DFT results

hexagonal KHf3N4 (space group P63/mmc); r2SCAN+rVV10; net magnetic moment: 0.00 μB/atom
a-SiO2–ScY interface; r2SCAN (remark: a learned potential made the glass); effective work function: 3.29 eV; work function of the parted electrode: 2.90 eV; unrelaxed work of separation: 3.82 J/m²
In0.5Mg0.3W0.2O1.65 glass; r2SCAN+rVV10 (remark: a learned potential made the glass); electronic dielectric constant: 3.89; static dielectric constant: 15.2
orthorhombic SbSeI (space group Pnma); AM05 (remark: it relaxed far from the starting structure; without LO-TO splitting); highest zone-center phonon frequency: 215 cm-1; vs experiment: SbSeI (Pnma): highest zone-centre phonon 206 cm⁻¹ (film, Raman scattering)